Calculated properties

## Pd6Au3Te (space group P2_1/m)
DFT-r2SCAN results
theoretical VBM–CBM gap: 0.0 eV

## Fe2Ir9Zn (space group P4/mmm)
DFT-r2SCAN results
volume: 14 A^3/atom

## rhombohedral BTO, substitutional Ta impurity at the Ti site, growth conditions giving the lowest defect formation energy
r²SCAN with HSE06 band edges results
remark: further charges may be stable
formation energy (E_F = E_g/2): -1.37 eV

## rutile MgF2 (space group P42/mnm), +3% biaxial strain in the (110) plane
QSGW results
theoretical VBM–CBM gap: 13.4 eV
measured: unstrained MgF2 (P42/mnm): band gap = 12.4 eV (reflectance)

## Ca3Y3ScS8 (space group R-3m)
DFT-r2SCAN results
N(E_F): 0.26 per eV per atom

## SrCu3O3 (space group P1)
DFT-r2SCAN results
crystallographic density D_x: 5.46 g/cm³
energy above the convex hull of competing phases: 100 meV per atom
E_coh: 4.37 eV per atom

## BaAg2AlSe4 (space group I222)
PET-OMat-S (machine-learned potential) results
volume: 27 A^3/atom

## gold(III) phosphate (AuPO4) (space group C2/c), (11-1) face, terminated by O (out of PO2), with PO (out of PO2) and O beneath, from the bulk band edges
DFT-r2SCAN results
surface electron affinity: 5.9 eV

## IrIn6Sb2 (space group P-62m)
r²SCAN+rVV10 results
N(E_F): 0.34 per eV per atom

## Mg3Al14O24 (space group Cm), Al vacancy, at (0.0, 0.25, 0.38) on the 4b Wyckoff position
DFT-HSE06 results
E(1−/2−) - E_VBM: 1.46 eV
E_CBM - E(1−/2−): 4.97 eV
E(2−/3−) - E_VBM: 2.19 eV
E_CBM - E(2−/3−): 4.25 eV

## Sc4Ni3Rh (space group Pmmm)
DFT-r2SCAN results
wavelength of the reflectance dip: 520 nm
reflectivity at the dip wavelength: 31 %

## VMoCr2 (space group P4/mmm)
DFT-r2SCAN results
ΔE_f: 0.1 eV per atom

## BaHfSe3 (space group P6_3/mmc)
r²SCAN+rVV10 results
imaginary part of the interband dielectric function at 0.5 eV: 2.8
imaginary part of the interband dielectric function at 0.75 eV: 2.7
imaginary part of the interband dielectric function at 1 eV: 11
imaginary part of the interband dielectric function at 1.25 eV: 5.8
imaginary part of the interband dielectric function at 1.5 eV: 2.3
imaginary part of the interband dielectric function at 2 eV: 1.8

## Y2Cu4Zn3Al (space group P-4m2)
DFT-r2SCAN results
average Bader volume per Y atom: 15.9 Å³
average Bader volume per Cu atom: 18.4 Å³
average Bader volume per Zn atom: 16.9 Å³
average Bader volume per Al atom: 11.3 Å³

## neodymium zirconate (Nd2Zr2O7) (space group Fd-3m)
r²SCAN0 results
frequency of the highest optical mode at Γ with LO–TO splitting: 777 1/cm

## R-3m Y2C(10-14)/Pmc2_1 AlInN2(110) [wurtzite (10-10)] interface
r²SCAN+rVV10 results
closest atomic contact across the interface: 2.11 angstrom
dipole potential step across the interface: -0.77 eV

## K3Lu3Se2S4 (space group C2/m)
DFT-HSE06 results
average distance from Se to its 3 nearest neighbors: 2.838 angstrom
average distance from S to its 3 nearest neighbors: 2.717 angstrom

## RhCoNi4Al6 (space group Pmm2), neutral Ni vacancy (site 2 of 4), 24-atom supercell
PBEsol+DMFT results
highest long-lived on-site d-electron moment in the paramagnetic (PM) phase: 0.355 μB
largest instantaneous d-shell magnetic moment: 1.354 μB

## Ti2MoSi2 (space group C2/m), cell parameters taken from Ti2MoAl2
DFT-HSE06 results
density of states N(E) averaged over approximately E_F ± 0.2 eV: 0.746 states/eV per atom

## Y4Rh9Si5 (space group R-3m)
DFT-r2SCAN results
bandwidth of hyperbolic dispersion: 0.00 eV
mean imaginary part of the interband dielectric function from 800 to 2500 nm: 45

## Bi2IrO5 (space group P1)
r²SCAN+rVV10 results
crystallographic density D_x: 10.56 g/cm³
energy above the convex hull of competing phases: 45 meV per atom
E_coh: 4.54 eV per atom
density of states at the Fermi level: 0.28 per eV per atom

## Y2Au6Ga (space group P-3m1)
DFT-r2SCAN results
ω_p: 4.73 eV
√⟨v_F²⟩: 6.67 ×10⁵ m/s
ρλ: 16.2 ×10⁻¹⁶ Ω m²
plasma frequency along the direction where it is lowest: 4.21 eV
largest principal plasma frequency: 4.97 eV
product of resistivity and electron mean free path along the most favourable axis: 15.3 ×10⁻¹⁶ Ω m²

## FeRh2Cu2 (space group R-3m)
DFT-r2SCAN results
real dielectric function ε_1(633 nm): -2.0
imaginary relative permittivity (2nk) at 633 nm: 28

## PdAuCuIn (space group Pmmm)
DFT-PBEsol results
theoretical VBM–CBM gap: 0.0 eV

## UNTe (space group P4/nmm)
DFT-r2SCAN results
imaginary part of the interband dielectric function at 3 eV: 10
imaginary part of the interband dielectric function at 5 eV: 4.7

## CdPbO3 (space group R-3), on the lattice of CdSnO3
SevenNet-0 (machine-learned potential) results
remark: without LO-TO splitting
top zone-centre optical mode: 559 1/cm

## YSbSe3 (space group R3m)
DFT-r2SCAN results
crystallographic density D_x: 5.21 g/cm³
energy above the convex hull of competing phases: 58 meV per atom
E_coh: 4.03 eV per atom

## CaInAlF6 (space group P312), hole transport
r²SCAN+SOC results
Seebeck coefficient at 600 K and a carrier concentration of 1e+18 cm⁻³: 751 μV/K
Seebeck coefficient at 600 K and a carrier concentration of 1e+19 cm⁻³: 553 μV/K
Seebeck coefficient at 600 K and a carrier concentration of 1e+20 cm⁻³: 357 μV/K
Seebeck coefficient at 600 K and a carrier concentration of 1e+21 cm⁻³: 172 μV/K

## pyrochlore Y2Rh2O7
DFT-r2SCAN results
Curie transition temperature: 182 K
mean-field transition temperature T_MF: 308 K
Weiss temperature: 308 K
spin wave (SW) bandwidth W_SW: 220 meV

## LaZn2Sb (space group P4/mmm)
DFT-r2SCAN results
theoretical VBM–CBM gap: 0.0 eV

## Ba3InS4Cl (space group I4/mcm)
HSEsol results
theoretical VBM–CBM gap: 3.8 eV

## Sr3CaS4 (space group P4/mmm), at 600 K
r²SCAN+rVV10 results
a-axis κ_ph within one 100 nm crystallite: 3.2 W/m-K
lattice thermal conductivity along the b axis within a single 100 nm grain: 3.2 W/m-K
intragrain lattice thermal conductivity along c for a grain size of 100 nm: 2.1 W/m-K